First-principles data

(NH₄)₂K₁₀NaZn₆RhF₂₈ in P1 by r2SCAN+rVV10 → average volume per atom 12.6 Å³/atom
LiCaAs in Pnma by r2SCAN → average volume per atom 20.4 Å³/atom
V5Al4 in I4/mmm, -1% biaxial strain in the (110) plane by PBEsol → average volume per atom 13.8 Å³/atom
Pt₇In in Fm3̄m by r2SCAN → average volume per atom 15.7 Å³/atom
YAl₃O₆ in R3, [0001] axis strained uniaxially by +1.5% by PBEsol → average volume per atom 9.7 Å³/atom
Au₂CuSn₄ in C2/m, external pressure of 2 GPa by PET-OMAD-S (machine-learned potential) → average volume per atom 21.5 Å³/atom
LaPtSn in P6̄m2, -3.6% biaxial strain parallel to (112̄0) by HSE06 → average volume per atom 24.0 Å³/atom; vs experimental value: unstrained LaPtSn (Pnma): volume 23.63 Å³/atom (diffraction)
monoclinic LiErO₂ by r2SCAN → average volume per atom 12.4 Å³/atom; vs experimental value: volume 12.66 Å³/atom (diffraction)
SrYCr₂O₈ in F222 by r2SCAN+U → average volume per atom 14.0 Å³/atom
ScGa₃O₆ in Pna2₁ by r2SCAN → average volume per atom 10.8 Å³/atom
Li₂CrO₃ in C2/m by r2SCAN+U → average volume per atom 8.2 Å³/atom
AcO(NO₃) in P6̄2c by r2SCAN → average volume per atom 14.1 Å³/atom